{"compound": "tetragonal MgSnO₂", "space_group": "P4̄m2, #115", "method": "SCAN", "calculated energy gap [eV]": 0.0}
{"compound": "silicon alloyed with 8% germanium and grown at 800 °C with 10^19.5 gallium atoms per cubic centimeter", "method": "r2SCAN", "log10 of the hole concentration in cm⁻³": 19.50, "acceptor level above the valence band maximum [eV]": 0.0373, "dopant supersaturation [eV]": -0.216}
{"compound": "hexagonal LaNi₄B", "space_group": "P6/mmm, #191", "method": "r²SCAN", "calculated energy gap [eV]": 0.0}
{"compound": "tetragonal Tl₂PbMgTe₄", "space_group": "I4̄2m, #121", "method": "HSE", "calculated lowest direct bandgap [eV]": 0.36}
{"compound": "tetragonal Ba₂Sr₂Tl", "space_group": "I4/mmm, #139", "method": "r2SCAN, for the best-conducting or the mean polarisation", "first plasmon energy E_p (best-conducting or mean polarisation) [eV]": 7.04}
{"compound": "Ba4SbI5", "space_group": "Cmmm", "method": "DD-r2SCANH with spin-orbit coupling", "E_g^dir − E_g (DD-r2SCANH) [eV]": 0.00}
{"compound": "L12 ScPd3", "space_group": "Pm-3m", "method": "GGA-PBEsol", "mass density [g cm⁻³]": 9.858, "average nearest-neighbor distance [angstrom]": 2.789, "lattice constant a [angstrom]": 3.944, "average Sc-site bond length (12 nearest neighbors) [angstrom]": 2.789, "lab value": "a = 3.969 Å (diffraction)"}
{"compound": "WTaCuAl5", "space_group": "P4/mmm", "method": "MACE-MPA-0 (machine-learned potential)", "Voigt–Reuss–Hill shear modulus [GPa]": 73.55, "E_Hill [GPa]": 192.5, "elastic modulus C11 [GPa]": 203.3, "elastic modulus C12 [GPa]": 175.0, "elastic modulus C13 [GPa]": 100.3, "elastic modulus C33 [GPa]": 365.1}